Calculated properties

We ran r²SCAN on hexagonal Al13La16 in #189 and found that its volume is 28 A^3/atom. Experimentally, it has a volume of 28.16 Å³/atom (diffraction).
When orthorhombic ordered ZnSn0.5Ge0.5N2 in #31 is calculated with r²SCAN, the volume is 12 A^3/atom.
When trigonal ordered Mg0.5Cd0.5S0.5Se0.5 in #156 ((0001) biaxial strain, ε = +2%) is calculated with PBEsol, the volume is 26 A^3/atom.
We ran r2SCAN+rVV10 on orthorhombic Ag2BaAsSe4 in #23 and found that its volume is 27 A^3/atom.
We ran r²SCAN on tetragonal RuMnLaGe2 in #119 and found that its volume is 19 A^3/atom.
When trigonal La2Au4GeBi in #164 is calculated with r²SCAN, the volume is 24 A^3/atom.
When scheelite-type MoCaO4 in #88 ((110) biaxial strain, ε = +0.5%) is calculated with MACE-MPA-0 (machine-learned potential), the volume is 14 A^3/atom. In the lab, unstrained MoCaO4 (I41/a) shows a volume of 12.98 Å³/atom (diffraction).
When orthorhombic TiULiS4 in #74 is calculated with r²SCAN, the volume is 22 A^3/atom.